Simulation summary

Compound & Symmetry & Case & Functional & Remark & Result & observed \\
\hline
layered lithium niobite & - & +0.8% biaxial strain parallel to (11-20) & hybrid DFT (HSE06) & - & calculated minimum direct band gap 2.333 eV & - \\
SnHgCu$_2$SeS$_2$Te & Cm & - & hybrid DFT (HSE06) & doubtful & calculated minimum direct band gap 0.498 eV & - \\
ordered Ba$_{0.8}$Ca$_{0.2}$S & I4/mmm & - & DFT (r2SCAN) & - & calculated minimum direct band gap 2.501 eV & - \\
Ag2SiSeTe2 & Cmc21 & +1.6% biaxial strain in the (100) plane & DFT-PBEsol & doubtful: the gap is so narrow that the bands may be crossed or inverted & calculated minimum direct band gap 0.422 eV & - \\
Zn$_2$SnCdTe$_4$ & I-4 & (100) face, d$_{slab}$ = 13.0 Å & HISS+SOC & doubtful: the cells may differ in a second way, such as a distortion that only some of them made, so their differences needn't come from the stated change & calculated minimum direct band gap 1.446 eV & - \\
CsRbLi2SnSe4 & P2 & - & hybrid DFT (HSE06) & - & calculated minimum direct band gap 2.909 eV & - \\
Mg$_2$Ge$_5$ZnO$_8$ & P4mm & - & r2SCAN+rVV10 & - & calculated minimum direct band gap 1.381 eV & - \\
Ga$_2$S$_2$Te & Cc & [100] axis strained uniaxially by -3% & GW (G0W0@PBEsol) & - & calculated minimum direct band gap 2.718 eV & - \\
C2H6N10O2 & P-1 & at 2 GPa & HSE06+D3(BJ) & - & calculated minimum direct band gap 4.527 eV & - \\
wurtzite boron monophosphide & - & +0.75% biaxial strain parallel to (11-20) & DD-r2SCANH & - & calculated minimum direct band gap 3.495 eV & BP (F-43m): smallest direct gap 4.25 eV (film, photo- and electroreflectance) \\
LiScSn2O6 & R3 & +1.2% uniaxial strain along [0001] & hybrid DFT (HSE06) & - & calculated minimum direct band gap 4.433 eV; E$_{strained}$ − E$_{unstrained}$ 1.041 meV per atom; stress along the uniaxial loading direction (positive for tension) 2.428 GPa & - \\
TiSiC$_2$ & P3m1 & [0001] axis strained uniaxially by -2% & OFR2 & - & calculated minimum direct band gap 1.147 eV & - \\